## V<sub>2</sub>Hf (I4<sub>1</sub>/amd, no. 141), spin-restricted
r²SCAN results
mean atomic volume: 16 Å^3/atom
experimental value: V2Hf (Fd-3m): volume = 16.80 Å³/atom (diffraction)